Simulation summary

Experimentally, Sb2TeSe2 (R3m) has a volume of 28.79 Å³/atom (diffraction).
Task: estimate the r2SCAN+D4 result for Sb2TeSe2 (space group P-3c1).
Answer: mean atomic volume 30.4 Å³/atom

Task: estimate the SCAN+rVV10 result for YSH (space group P-6m2).
Answer: mean atomic volume 15.0 Å³/atom

Task: estimate the DFT (r2SCAN) result for BeHgZn2S3Se (space group Cm).
Answer: mean atomic volume 20.5 Å³/atom

Q: What does EAM (force field) give for ordered Mo0.5W0.5Co2Ni (space group Cmmm) (+1.2% biaxial strain in the (010) plane) (remark: doubtful: it relaxed to a cell whose proportions differ from the given one's by over 8%)?
A: The mean atomic volume is 12.2 Å³/atom.

Q: What does r2SCAN+rVV10 give for Eu2YbAsCl3 (space group P4/mmm)?
A: The mean atomic volume is 28.2 Å³/atom.

Task: estimate the vdW-DF3-opt1 result for BeCd3S2Te2 (space group Cm).
Answer: mean atomic volume 25.8 Å³/atom

Q: What does DFT (PBEsol) give for Cr3Au5 (space group Cmmm) (+3% biaxial strain in the (001) plane) (remark: not the ground state)?
A: The mean atomic volume is 16.7 Å³/atom.

As measured, Si (Ia-3) has a volume of 18.26 Å³/atom (diffraction).
Task: estimate the DFT-LDA result for Si (space group Ia-3).
Answer: mean atomic volume 17.7 Å³/atom